First-principles data

Zr0.59Si0.41O2 glass | r2SCAN+rVV10 (remark: a learned potential made the glass) | S_vib(300 K): 2.04 k_B per atom | ZPE: 82.7 meV per atom
cubic SrVO3 (No. 221), double counting: following, bands: pbesol, kelvin: 600 | PBEsol+DMFT at 600 K, paramagnetic | charge gap of the paramagnetic DMFT solution: 0.0 eV | DMFT mass enhancement: 1.65 | Sommerfeld coefficient γ per formula unit from DMFT: 7.8 mJ/(mol K²) | largest long-lived local moment along one axis in paramagnetic DMFT: 0.39 μB | largest equal-time local moment ⟨m_z²⟩^(1/2) from dynamical mean-field theory (DMFT): 1.58 μB [experiment: SrVO3 (Pm-3m): Sommerfeld coefficient = 8.2 mJ/(mol K²) (from about 0.5 to 20 K, by heat-pulse calorimetry, on a polycrystal)]
CsMnF4·2H2O (No. 15) | r2SCAN+U | vibrational entropy S_vib at T = 50 K: 36 J/(mol K) | vibrational entropy S_vib at T = 100 K: 90 J/(mol K) | vibrational entropy S_vib at T = 200 K: 182 J/(mol K) | vibrational entropy S_vib at T = 298 K: 253 J/(mol K) | vibrational entropy S_vib at T = 600 K: 406 J/(mol K) | vibrational entropy S_vib at T = 1000 K: 532 J/(mol K)
cobalt sulfarsenide (CoAsS) (No. 198) | r2SCAN | constant-volume heat capacity (Cv, 50 K): 6.0 J/(mol K) | constant-volume heat capacity (Cv, 100 K): 27.3 J/(mol K) | constant-volume heat capacity (Cv, 200 K): 54.9 J/(mol K) | constant-volume heat capacity (Cv, 298 K): 64.5 J/(mol K) | constant-volume heat capacity (Cv, 600 K): 72.0 J/(mol K) | constant-volume heat capacity (Cv, 1000 K): 73.8 J/(mol K) [experiment: CoAsS (cobaltite, Pca21): heat capacity = 67.2 J/(mol K) (288 to 372 K)]
HfCuGe2 (P4/nmm) | r2SCAN | constant-volume heat capacity (Cv, 50 K): 29.2 J/(mol K) | constant-volume heat capacity (Cv, 100 K): 66.4 J/(mol K) | constant-volume heat capacity (Cv, 200 K): 89.2 J/(mol K) | constant-volume heat capacity (Cv, 298 K): 94.8 J/(mol K) | constant-volume heat capacity (Cv, 600 K): 98.4 J/(mol K) | constant-volume heat capacity (Cv, 1000 K): 99.2 J/(mol K)
NbNi2Rh (P4/mmm) | r2SCAN | energy above the hull (EAH): 10 meV per atom | cohesive energy per atom: 5.67 eV atom⁻¹ | D(E_F): 0.21 per eV per atom | γ_band: 1.96 mJ/(mol K²) | ρ_calc: 10.07 g/cm^3
dicobalt arsenide (Co2As) (No. 189) | r2SCAN | energy above the hull (EAH): 133 meV per atom | cohesive energy per atom: 4.11 eV atom⁻¹ | D(E_F): 0.28 per eV per atom | γ_band: 2.01 mJ/(mol K²) | ρ_calc: 8.81 g/cm^3 [experiment: Co2As (phase not stated): density = 8.28 g/cm³]
In2Ga2P3Bi (No. 35) | PET-OMAD-S (machine-learned potential) | frequency of the lowest Γ-point optical mode (negative values denote imaginary frequencies): 41.93 cm⁻¹ | average linear thermal expansion coefficient at room temperature: 5.018 ×10⁻⁶ K⁻¹ | mode-averaged Grüneisen parameter at room temperature: 0.583 | C_p at room temperature: 184.80 J/(mol K) | absolute entropy at 298.15 K: 281.68 J/(mol K)
beta-molybdenum diboride (MoB2) | r2SCAN | constant-volume heat capacity (Cv, 50 K): 2.4 J/(mol K) | constant-volume heat capacity (Cv, 100 K): 12.6 J/(mol K) | constant-volume heat capacity (Cv, 200 K): 33.0 J/(mol K) | constant-volume heat capacity (Cv, 298 K): 47.4 J/(mol K) | constant-volume heat capacity (Cv, 600 K): 65.4 J/(mol K) | constant-volume heat capacity (Cv, 1000 K): 71.1 J/(mol K)
Ca4Ir2Rh2AlGa (C2) | PBEsol+DMFT | γ: 8.87 mJ/(mol K²)
BaLaCuSe3 (Pnma) | r2SCAN+rVV10 | constant-volume heat capacity (Cv, 50 K): 67.2 J/(mol K) | constant-volume heat capacity (Cv, 100 K): 116.4 J/(mol K) | constant-volume heat capacity (Cv, 200 K): 139.8 J/(mol K) | constant-volume heat capacity (Cv, 298 K): 145.2 J/(mol K) | constant-volume heat capacity (Cv, 600 K): 148.8 J/(mol K) | constant-volume heat capacity (Cv, 1000 K): 149.4 J/(mol K)
ZrNb2C3 (No. 71), (010) facet, film thickness 4.5 Å | PBEsol+DMFT | γ: 4.128 mJ/(mol K²)
Ca3NiZn3 (No. 12) | r2SCAN | energy above the hull (EAH): 11 meV per atom | cohesive energy per atom: 2.43 eV atom⁻¹ | D(E_F): 0.60 per eV per atom | γ_band: 9.94 mJ/(mol K²) | ρ_calc: 3.89 g/cm^3
LaMgMnSi2 (I-4m2) | r2SCAN | energy above the hull (EAH): 21 meV per atom | cohesive energy per atom: 4.20 eV atom⁻¹ | D(E_F): 0.28 per eV per atom | γ_band: 3.35 mJ/(mol K²) | ρ_calc: 4.56 g/cm^3
PtGaTaO6 (No. 102) | r2SCAN | vibrational entropy S_vib at T = 50 K: 9.0 J/(mol K) | vibrational entropy S_vib at T = 100 K: 36.0 J/(mol K) | vibrational entropy S_vib at T = 200 K: 100.8 J/(mol K) | vibrational entropy S_vib at T = 298 K: 159.3 J/(mol K) | vibrational entropy S_vib at T = 600 K: 289.8 J/(mol K) | vibrational entropy S_vib at T = 1000 K: 398.7 J/(mol K)
ZrFe2SiP (No. 107) | r2SCAN | energy above the hull (EAH): 79 meV per atom | cohesive energy per atom: 5.30 eV atom⁻¹ | D(E_F): 0.49 per eV per atom | γ_band: 5.75 mJ/(mol K²) | ρ_calc: 6.62 g/cm^3
Ti3C (No. 71) | r2SCAN+DMFT at 600 K with a fixed double counting | magnetic-ion share of the DMFT DOS at the gap edge where that share is smaller (0 if gapless or if a wide band sets the gap): 0.00 % | electronic heat capacity coefficient by DMFT: 9.56 mJ/(mol K²)
ZnInGaTe2Se2 (No. 1) | r2SCAN+rVV10 | vibrational entropy S_vib at T = 50 K: 46.9 J/(mol K) | vibrational entropy S_vib at T = 100 K: 115.5 J/(mol K) | vibrational entropy S_vib at T = 200 K: 216.3 J/(mol K) | vibrational entropy S_vib at T = 298 K: 281.4 J/(mol K) | vibrational entropy S_vib at T = 600 K: 401.1 J/(mol K) | vibrational entropy S_vib at T = 1000 K: 489.3 J/(mol K)
ErPdSn (No. 189) | ab initio molecular dynamics (r2SCAN, at a learned potential's melting point) | latent heat of fusion (AIMD): 81.3 kJ/mol | volume change on melting: 8.4 % | AIMD crystal volume at the calculated melting temperature: 22.54 Å^3/atom | melt density from ab initio molecular dynamics at the calculated melting temperature: 8.89 g/cm^3 | mean atomic D_liq at the calculated T_m (ab initio MD): 1.0 10⁻⁵ cm²/s | electronic density of states at the Fermi energy, N(E_F), in the molten state at the predicted melting temperature (ab initio MD): 0.50 per eV and atom
NdPt (No. 63) | r2SCAN (remark: 4f levels left out) | energy above the hull (EAH): 6 meV per atom | D(E_F): 0.64 per eV per atom | γ_band: 3.00 mJ/(mol K²) | ρ_calc: 11.69 g/cm^3 | heat of formation with spin-orbit effects included: -1.227 eV atom⁻¹ [experiment: NdPt (phase not stated): formation enthalpy = -208.8 kJ/mol, or -1.082 eV/atom (298 K, high temperature calorimetry)]
La3YSn12 (No. 123) | r2SCAN | energy above the hull (EAH): 20 meV per atom | cohesive energy per atom: 3.96 eV atom⁻¹ | D(E_F): 0.64 per eV per atom | γ_band: 24.2 mJ/(mol K²) | ρ_calc: 7.37 g/cm^3 | heat of formation with spin-orbit effects included: -0.521 eV atom⁻¹
Ba2Al2As3 (No. 12) | r2SCAN+rVV10 | energy above the hull (EAH): 120 meV per atom | cohesive energy per atom: 3.98 eV atom⁻¹ | D(E_F): 0.25 per eV per atom | γ_band: 4.06 mJ/(mol K²) | ρ_calc: 4.75 g/cm^3
Bi2AmO4At (No. 123) | r2SCAN | energy above the hull (EAH): 0.0 meV per atom | D(E_F): 0.03 per eV per atom | γ_band: 0.56 mJ/(mol K²) | ρ_calc: 9.93 g/cm^3 | heat of formation with spin-orbit effects included: -1.736 eV atom⁻¹
BaAlGe (P-6m2) | r2SCAN | static-lattice bulk modulus: 47 GPa | bulk modulus (0 K): 46 GPa | bulk modulus (300 K): 44 GPa | isobaric heat capacity at room temperature: 74.1 J/(mol K) | specific heat c at room temperature: 0.313 kJ/(kg K) | electronic part of the specific heat: 0.9 J/(mol K)